{"formula": "Ir6BeSn5B", "sg": "P-62m", "xc": "r2SCAN meta-GGA", "formation energy [eV/atom]": -0.28}
{"formula": "GaF2", "sg": "Pc", "xc": "r²SCAN+D4", "density [g/cm³]": 4.08}
{"formula": "NbSiC2", "sg": "P3m1", "xc": "r2SCAN meta-GGA", "remark": "doubtful", "resistivity from phonons at 300 K (in the basal plane) [μΩ cm]": 156.2, "resistivity from phonons at 300 K (along c) [μΩ cm]": 124.4, "electron-phonon coupling constant λ": 2.222, "electrons' mean free path at 300 K [nm]": 0.981}
{"formula": "Tl4(I2)(IO3)2I2", "sg": "C2/m", "xc": "r²SCAN+rVV10", "density [g/cm³]": 6.45, "energy above competing phases [meV/atom]": 39, "cohesive energy [eV/atom]": 2.73}
{"formula": "LaIr2B2C", "sg": "I4/mmm", "xc": "GGA-PBE", "volume [Å³/atom]": 13.2}
{"formula": "TiSiS4", "sg": "C2/m", "xc": "r²SCAN+rVV10", "remark": "without LO-TO splitting", "highest zone-center phonon frequency [cm-1]": 572}
{"formula": "rock-salt CaS", "sg": "Fm-3m", "xc": "PBE+D4", "volume [Å³/atom]": 22.7, "experiment": "volume = 23.03 Å³/atom (diffraction)"}
{"formula": "Tm2ZnGa3", "sg": "P3m1", "xc": "PBEsol, Reuss's bound at 300 K", "Reuss bulk modulus at 300 K by PBEsol [GPa]": 79.8}
{"formula": "Ac4Cu3TeO12", "sg": "P-1", "xc": "r2SCAN meta-GGA", "net magnetic moment [μB/atom]": 0.05}
{"formula": "antifluorite Li2Se", "sg": "Fm-3m", "case": "+0.8% uniaxial strain along [001]", "xc": "HSE06@PBE", "calculated band gap [eV]": 3.76}
{"formula": "CdTh(PO4)2", "sg": "P-1", "xc": "r2SCAN meta-GGA", "bulk modulus [GPa]": 137}
{"formula": "Ba2PdTe4", "sg": "Immm", "xc": "r²SCAN+rVV10", "width of the clear window above the lowest plasmon [eV]": 0.16, "width of the hyperbolic range of photon energy [eV]": 1.20, "chroma C*": 3, "lightness L*": 64, "redness a*": 3, "yellowness b*": -1}
{"formula": "Ba2FeVO6", "sg": "Pmm2", "case": "under uniaxial strain of -0.8% in the [100] direction", "xc": "MACE-MPA-0 (machine-learned potential)", "remark": "doubtful: it relaxed to a cell whose proportions differ from the given one's by over 8%", "energy relative to the unstrained cell [meV/atom]": 0.392, "uniaxial stress, positive in tension [GPa]": -1.159}
{"formula": "EuInBS4", "sg": "Cc", "xc": "r²SCAN+rVV10", "formation energy [eV/atom]": -1.17}
{"formula": "Pb2GeS4", "sg": "C2/c", "xc": "HSE06 hybrid DFT", "calculated band gap [eV]": 1.17, "experiment": "Pb2GeS4 (α, monoclinic, P21/c): band gap = 2.29 eV"}
{"formula": "HfSSe", "sg": "R3m", "case": "free-standing 2D crystal, 2-layer", "xc": "PBE+D3(BJ)", "cleavage energy [J/m2]": 0.43}
{"formula": "ZrTi3H4", "sg": "Fmmm", "xc": "r2SCAN meta-GGA", "formation energy [eV/atom]": -0.41}
{"formula": "45% MgTe-alloyed ZnTe:Li (N_Li = 10^18 cm⁻³, T_growth = 500 °C, anion share = 1)", "xc": "VASP (PBEsol with hybrid band edges)", "remark": "in holes, at the solubility limit", "log10 of the doping limit per cm³": 14.61}
{"formula": "CuGaCl4", "sg": "P-42c", "xc": "optB86b-vdW", "formation energy [eV/atom]": -1.06}
{"formula": "zinc-blende CdSe", "case": "at p = 4 GPa", "xc": "LDA+SOC", "volume [Å³/atom]": 25.8, "experiment": "CdSe (P63mc) at ambient pressure: volume = 28.05 Å³/atom (diffraction)"}
{"formula": "RbReF6", "sg": "R-3m", "xc": "r2SCAN meta-GGA", "largest atomic moment [μB]": 0.91, "magnetisation [T]": 0.18, "lead of parallel spins over the best other order [meV per magnetic atom]": 0.0}
{"formula": "Cs2Co2O5", "sg": "Cmcm", "xc": "r²SCAN+U", "volume [Å³/atom]": 22.1}
{"formula": "ScCoAl4Si", "sg": "P4/mmm", "xc": "r2SCAN meta-GGA", "resistivity at 300 K of a square wire 8 nm wide in r2SCAN [μΩ cm]": 20.6}
{"formula": "LiFeO2", "sg": "Immm", "xc": "r²SCAN+U", "density [g/cm³]": 2.93, "experiment": "LiFeO2 (cubic, Fm-3m): density = 4.368 g/cm³ (single crystal)"}
{"formula": "C", "sg": "R-3m", "case": "+1.2% (0001) biaxial strain", "xc": "rev-vdW-DF2", "energy relative to the unstrained cell [meV/atom]": 8.711, "mean in-plane stress, positive in tension [GPa]": 13.77}
{"formula": "PbSeO3", "sg": "P21/m", "case": "sheet, 1 layer", "xc": "DFT-LDA", "cleavage energy [J/m2]": 0.87}
{"formula": "LuGaSeS", "sg": "R3m", "xc": "an independent-particle absorption spectrum (r²SCAN, shifted to HSE06's gap)", "electronic permittivity by independent particles": 7.72, "long-wave birefringence by independent particles": 0.074, "long-wave refractive index by independent particles": 2.78, "spread of the onset of absorption between polarisations [eV]": 0.23, "calculated height of the onset of absorption above the band gap [eV]": 1.37}
{"formula": "CuGaAl", "sg": "F-43m", "case": "neutral Cu vacancy, 24-atom cell, from the pure elements", "xc": "GGA-PBEsol", "formation energy [eV]": 1.12}
{"formula": "Li3Y3Al8", "sg": "Immm", "xc": "GGA-PBE", "density [g/cm³]": 3.04, "energy above competing phases [meV/atom]": 69, "cohesive energy [eV/atom]": 3.55, "states at Fermi level [per eV per atom]": 0.38}
{"formula": "rock-salt LaSe", "case": "+1.5% (001) biaxial strain", "xc": "GGA-PBEsol", "remark": "without LO-TO splitting", "highest zone-center phonon frequency [cm-1]": 190}
{"formula": "Ni3V2S6", "sg": "R-3", "xc": "r2SCAN meta-GGA", "density [g/cm³]": 4.64, "energy above competing phases [meV/atom]": 12, "cohesive energy [eV/atom]": 4.54, "states at Fermi level [per eV per atom]": 0.03}
{"formula": "Tl2CrVCl6", "sg": "C2", "xc": "r2SCAN meta-GGA", "formation energy [eV/atom]": -1.43}